First-principles data

When TiWNiAl5 (P2) is calculated with HSE03, the density of states within about 0.2 eV of the Fermi level is 0.427 states/eV per atom.
We ran r²SCAN+rVV10 on BaLaAgSe2S (Cmcm) (at 300 K) and found that its frequency below which heat is carried in 100 nm grains (50%) is 48 cm-1 and its frequency below which heat is carried in 100 nm grains (90%) is 117 cm-1.
When PNS (P32) is calculated with TM, the volume is 15.9 Å³ per atom.
We ran r²SCAN+U+rVV10 on NaLiCoCl4 (C2) and found that its energy above hull is 64 meV/atom and its density is 2.46 g/cm³.
When a Bi self-interstitial in SrMg2Bi2 (P-3m1) is calculated with r²SCAN+rVV10 with HSE06 band edges, the transition level above valence band (+3/+2) is 0.20 eV, the transition level below conduction band (+3/+2) is 0.93 eV, the transition level above valence band (+2/+1) is 0.39 eV and the transition level below conduction band (+2/+1) is 0.73 eV.
When LiTlTc2O8 (C2/m) is calculated with r²SCAN+SOC, the valence spin splitting is 0.00 meV, the valence spin splitting coefficient α is 0.00 eV Å, the conduction spin splitting is 0.00 meV and the conduction spin splitting coefficient α is 0.00 eV Å.
We ran r²SCAN+rVV10 on carbon dioxide (P42/mnm) (under 2 GPa) and found that its volume is 11.9 Å³ per atom. In the lab, CO2 (Pa-3) at ambient pressure shows a volume of 14.82 Å³/atom (150 K, diffraction).
When the interface of barium stannate with strontium zirconate (substrate: Ba0.5Pb0.5SnO3(001)) is calculated with a dielectric-dependent hybrid+SOC (remark: this method failed a lab check: barrier for electrons), the electron barrier from the first layer into the second is 2.78 eV.